Simulation summary

Within DFT-r2SCAN, ordered Cd0.5Zn1.5AuGaS4 in P1 is found to have a density of 5.37 g/cc, a signed distance to the hull of all other phases (positive above) of 67 meV atom⁻¹ and an atomization energy per atom of 3.29 eV per atom.

Within DFT-r2SCAN, ordered In1.5Ga0.5O3 in Cmc21 is found to have an atomic volume of 12.1 Å³ per atom.

Within r²SCAN+rVV10, Ba2P2Se6 (barium hexaselenohypodiphosphate) in R-3 is found to have a selenium electric field gradient (V_zz) of 43.5 ×10²¹ V/m² and an asymmetry parameter of the electric field gradient at Se of 0.09.

Within DFT-r2SCAN, Cu2GeSe3 in Cmc21 is found to have an electron density-of-states effective mass of 0.062 mₑ, an effective density of states at the conduction band edge at 300 K of 3.9e+17 cm^-3, a spacing of the two lowest CBs of 0.55 eV, a hole effective mass of 1.2 mₑ, a valence band DOS mass of 1.8 mₑ and a valence-band effective DOS at 300 K of 5.8e+19 cm^-3. Experiment gives Cu2GeSe3 (Imm2) a hole mass of 0.4 m_e.

Na3 O5 W1 in P21/c was studied in r²SCAN+U (remark: the magnetic order is undecided), where its net spin moment equals 0.11 μB/atom.

Within DFT-r2SCAN, Bi2 I1 O4 Y1 in P4/mmm (evaluated at temperature T = 600 K) is found to have a κ_lat (a axis) of 3.9 W/mK, a LTC along the b-axis of 3.9 W/mK and a κ_lat (c axis) of 0.76 W/mK.

YTaO4 (yttrium tantalate) in Cmc21 was studied in DFT-HSE06, where its computed band gap equals 5.08 eV. In the lab, YTaO4 (P2/c) shows an optical gap of 5.1 eV (at an unstated temperature, from absorption and luminescence, on a powder).

BaBiSbO6 in P-31c (at 300 K) was studied in DFT-r2SCAN, where its median free path of the heat carriers equals 26 nm, its thermal-conductivity-weighted median phonon group velocity equals 2.2 km/s and its median τ of heat-carrying phonons equals 13 ps.

La2Co2GeSi in P4mm was studied in DFT-r2SCAN, where its Co–Si nearest-neighbor distance equals 2.36 angstrom, its Co–Ge nearest-neighbor distance equals 2.43 angstrom and its La–Co nearest-neighbor distance equals 2.98 angstrom.

Within DFT-HSE06, As1 Br5 K2 in I4mm is found to have a computed band gap of 3.34 eV.

Bi2 Ca1 F4 S2 in I4/mmm was studied in DFT-r2SCAN, where its electron occupation of the 6s subshell per bismuth atom equals 2.0, its Bi 6s-band center vs. VBM (occupied states) equals -9.36 eV, its electron occupation of the 6p subshell per bismuth atom equals 1.5, its Bi 6p-band center vs. VBM (occupied states) equals -3.66 eV, its electron occupation of the 3p subshell per sulfur atom equals 4.7 and its S 3p-band center vs. VBM (occupied states) equals -1.81 eV.

Within r²SCAN+rVV10, ML GeSe supported on TiS2 is found to have an energy per unit area to separate the interface into unrelaxed slabs of 0.380 J/m2, an interfacial separation d_int of 3.091 angstrom, a WF of the contact of 5.905 eV and a vacuum level with the sheet relative to that without it of -0.761 eV.